InSbI4 [C2/m] by r2SCAN+rVV10 shifted to the HSE06 gap → RI (long-wavelength limit) 2.71, ion-clamped dielectric constant 7.34, index of refraction n for 589 nm light 3.07, long-wavelength Δn 0.063, birefringence at 589 nm 0.314, photon energy hν at the 1 per micron onset of direct absorption 1.57 eV
double perovskite InNaCs2F6 by r²SCAN → volume 17.5 A^3/atom [experimental value: volume 17.65 Å³/atom (diffraction)]
SnAs2O4 [P21/c] by r²SCAN → B0 17 GPa
Cu6TaVTe8 [P-4m2] by r2SCAN+rVV10 → electron DOS mass mde 1.4 mₑ, 300 K effective density of conduction-band states NC 4.1e+19 cm⁻³, energy of the next conduction band above the lowest one 0.03 eV, mh* 0.56 mₑ, hole DOS mass mdh 1.2 mₑ, effective density of states for holes at T = 300 K 3.2e+19 cm⁻³